First-principles data

crystal, space group, experiment, functional, result
palladium ditelluride (PdTe2), Pa-3, "PdTe2 (P-3m1): heat capacity = 76.74 J/(mol K) (300.74 K); PdTe2 (hexagonal, P-3m1): standard entropy = 126.6 J/(mol K) (298 K)", DFT-PBEsol, softest optical mode frequency at q = 0 (negative if unstable) 54.63 cm-1; CP(T = 300 K) 74.22 J/(mol K); entropy at 298.15 K 130.26 J/(mol K)
ordered GaP0.25As0.75, P-4m2, -, PET-OMAD-S (machine-learned potential), softest optical mode frequency at q = 0 (negative if unstable) 63.36 cm-1; mean linear thermal expansivity at 300 K 6.096 ppm/°C; Grüneisen parameter at 300 K 0.708; CP(T = 300 K) 46.22 J/(mol K); entropy at 298.15 K 64.36 J/(mol K)
Hf-Ir-Al compound HfIrAl, F-43m, -, DFT-PBEsol, softest optical mode frequency at q = 0 (negative if unstable) 142.6 cm-1; mean linear thermal expansivity at 300 K 5.872 ppm/°C; Grüneisen parameter at 300 K 1.276; CP(T = 300 K) 74.19 J/(mol K); entropy at 298.15 K 116.55 J/(mol K)
ordered AlP0.8As0.2, Imm2, -, DFT (r2SCAN), softest optical mode frequency at q = 0 (negative if unstable) 96.31 cm-1; mean linear thermal expansivity at 300 K 3.231 ppm/°C; Grüneisen parameter at 300 K 0.519; CP(T = 300 K) 41.54 J/(mol K); entropy at 298.15 K 43.42 J/(mol K)
GaAl5N6 (gallium aluminum nitride), P31m, -, PET-OMAD-S (machine-learned potential), softest optical mode frequency at q = 0 (negative if unstable) 194.8 cm-1; mean linear thermal expansivity at 300 K 3.349 ppm/°C; Grüneisen parameter at 300 K 0.780; CP(T = 300 K) 190.2 J/(mol K); entropy at 298.15 K 136.6 J/(mol K)
Ti-Nb-Mo compound TiNb2Mo, Fm-3m, -, PET-OMAD-S (machine-learned potential), softest optical mode frequency at q = 0 (negative if unstable) 166.1 cm-1; mean linear thermal expansivity at 300 K 7.944 ppm/°C; Grüneisen parameter at 300 K 1.589; CP(T = 300 K) 95.64 J/(mol K); entropy at 298.15 K 132.72 J/(mol K)
gallium arsenate (GaAsO4), I-4, GaAsO4 (P3121): heat capacity = 118.26 J/(mol K) (298 K), PET-OMAD-S (machine-learned potential), softest optical mode frequency at q = 0 (negative if unstable) 142.8 cm-1; mean linear thermal expansivity at 300 K 4.061 ppm/°C; Grüneisen parameter at 300 K 0.157; CP(T = 300 K) 107.94 J/(mol K); entropy at 298.15 K 124.32 J/(mol K)
Ga4P2AsSb, P-42m, -, PET-OMAD-S (machine-learned potential), softest optical mode frequency at q = 0 (negative if unstable) 69.17 cm-1; mean linear thermal expansivity at 300 K 6.675 ppm/°C; Grüneisen parameter at 300 K 0.791; CP(T = 300 K) 183.68 J/(mol K); entropy at 298.15 K 253.20 J/(mol K)
Ni-W-Cu compound Ni2WCu, P4/mmm, -, DFT-PBEsol, softest optical mode frequency at q = 0 (negative if unstable) 136.0 cm-1; mean linear thermal expansivity at 300 K 9.052 ppm/°C; Grüneisen parameter at 300 K 1.863; CP(T = 300 K) 96.24 J/(mol K); entropy at 298.15 K 123.84 J/(mol K)
TiAuAl, F-43m, -, DFT-PBEsol, softest optical mode frequency at q = 0 (negative if unstable) 228.5 cm-1; mean linear thermal expansivity at 300 K 7.938 ppm/°C; Grüneisen parameter at 300 K 1.511; CP(T = 300 K) 68.88 J/(mol K); entropy at 298.15 K 86.76 J/(mol K); extraordinary minus ordinary refractive index 0.000
beta-Ga2O3, C2/m, "linear thermal expansion coefficient = 3.65 10⁻⁶/K (295 K, powder X-ray diffraction), heat capacity = 91.8 J/(mol K) (298 K), standard entropy = 20.23 cal/(mol K) (298 K)", DFT-PBEsol, softest optical mode frequency at q = 0 (negative if unstable) 105.6 cm-1; mean linear thermal expansivity at 300 K 5.080 ppm/°C; Grüneisen parameter at 300 K 0.875; CP(T = 300 K) 93.55 J/(mol K); entropy at 298.15 K 89.95 J/(mol K)
ordered InP0.8As0.2, Imm2, -, PET-OMAD-S (machine-learned potential), softest optical mode frequency at q = 0 (negative if unstable) 50.15 cm-1; mean linear thermal expansivity at 300 K 3.611 ppm/°C; Grüneisen parameter at 300 K 0.463; CP(T = 300 K) 45.78 J/(mol K); entropy at 298.15 K 67.72 J/(mol K)